DFT results

[r2SCAN] orthorhombic Ir3MnZn2 (Cmmm): stiffness matrix element C11 = 393 GPa, stiffness matrix element C12 = 115 GPa, stiffness matrix element C13 = 190 GPa, stiffness matrix element C22 = 399 GPa, stiffness matrix element C23 = 183 GPa, stiffness matrix element C33 = 326 GPa
[r²SCAN+U+rVV10] trigonal Cl6KMoSr (P-31c): ΔEf = -2.01 eV/atom
[r2SCAN] hexagonal Sm5Tl4 (P63/mcm) (remark: 4f moments left out): maximum on-site magnetic moment = 0.13 μB, net magnetization = 0.04 T, Fermi-level spin polarization magnitude = 36 %, FM stabilisation energy against the most favourable competing order = 8 meV per magnetic atom
[HSE03+SOC] cubic AsPtZn (F-43m): theoretical band gap = 0.00 eV
[r2SCAN] tetragonal hafnia (P42/nmc): average on-site IFC (Hf) = 342 N/m, average on-site IFC (O) = 232 N/m
[PET-OMat-S (machine-learned potential)] tetragonal MnNi3Pt4 (I4/mmm): ΔEf = -0.21 eV/atom
[r²SCAN+rVV10] Be(0001) bonded to Sc2O3(110) (bixbyite structure) (remark: this method failed its lab check): work of separation = 1.23 J/m^2, interfacial work of adhesion (bounded above by 2γ of the metal) = 1.23 J/m^2, wetting angle = 113 deg
[r2SCAN] orthorhombic AuMg4Sr (Pmma): real dielectric function ε1(633 nm) = -15, imaginary part of the relative permittivity at 633 nm = 15
[r2SCAN] tetragonal CuEuFTe (P4/nmm): Cu NQCC (absolute value) = 2.62 MHz, highest-frequency Cu NQR line = 1.31 MHz, electric field gradient Vzz at Te = 2.69 ×10²¹ V/m², asymmetry parameter η of the Te EFG tensor = 0.00, electric field gradient Vzz at F = -0.064 ×10²¹ V/m², asymmetry parameter η of the F EFG tensor = 0.00
[r2SCAN] monoclinic B8P8Si15Ta (C2), (11-2) facet: surface formation energy = 1.44 J/m^2
[r2SCAN] tetragonal C8Si7Sn (P-4m2) (remark: doubtful): hole effective mass (harmonic mean over directions) = 0.845 mₑ
[HSE06] orthorhombic S5Th2 (Pbcn), substitutional N on the S site, on the 8d position, fractional coordinates 0.1, 0.4, 0.15: transition level ε(3+/1+) measured from the VBM = 0.25 eV, transition level ε(3+/1+) measured down from the CBM = 2.49 eV, transition level ε(1+/0) measured from the VBM = 0.26 eV, transition level ε(1+/0) measured down from the CBM = 2.47 eV, transition level ε(0/1−) measured from the VBM = 0.74 eV, transition level ε(0/1−) measured down from the CBM = 2.00 eV
[PBEsol+DMFT] tetragonal B2Mo2W (P4/mbm): largest long-lived d-shell local moment in the paramagnetic state = 0.048 μB, largest instantaneous d-electron local moment = 1.711 μB, quasiparticle mass renormalisation = 1.057
[PET-OMat-S+D3(BJ) (machine-learned potential)] rhombohedral HITeTi (R3m), keeping the TiSeHI lattice: softest optical mode frequency at q = 0 (negative if unstable) = 102.7 cm-1
[SevenNet-l3i5 (machine-learned potential)] Ca3AuSn2 (P4/mmm): compression modulus = 43 GPa
[r2SCAN] tetragonal ErMgSn (I4/mmm): compression modulus = 64 GPa
[r2SCAN] monoclinic HgMgO8S2 (C2/m): energy above the convex hull = 0.0 meV atom⁻¹, E_coh = 4.20 eV/atom, calculated density = 4.43 g/cm^3, E_form (SOC) = -1.632 eV/atom
[r²SCAN+rVV10] orthorhombic As2SeTh3 (Immm): average volume per atom = 26.6 Å³/atom
[r2SCAN] orthorhombic Al2WZn (Fmmm): theoretical band gap = 0.00 eV
[r²SCAN+rVV10 shifted to the HSE06 gap] trigonal AgBr6CsPt (P312): theoretical blueshift of the absorption onset from the bandgap = 0.07 eV, absorption threshold for vertical transitions at α = 10 μm⁻¹ = 2.31 eV, direct absorption coefficient at 589 nm = 0.00 per μm, theoretical maximum power conversion efficiency of a 0.5 μm thick solar cell from direct absorption = 11.2 %
[r2SCAN] monoclinic Na2O3Ti (Cc), (010) facet: surface formation energy = 0.73 J/m^2
[r²SCAN+rVV10] IrIn6Bi2 (Amm2): electric field gradient Vzz at Bi = 7.04 ×10²¹ V/m², Bi NQCC (absolute value) = 71.9 MHz, highest-frequency Bi NQR line = 11.8 MHz
[r²SCAN+rVV10 with HSE06 band edges] film of cubic MgAg(100) on tetragonal AgIn5Se8(001) (remark: this method failed a lab check: a barrier's change between two metals on one substrate): Schottky barrier to the conduction band = 0.37 eV, Schottky barrier to the valence band = 0.82 eV
[r²SCAN+U+rVV10] zincblende cobalt monoxide (F-43m): average volume per atom = 11.7 Å³/atom; vs experiment: CoO (Fm-3m): volume = 9.68 Å³/atom (diffraction)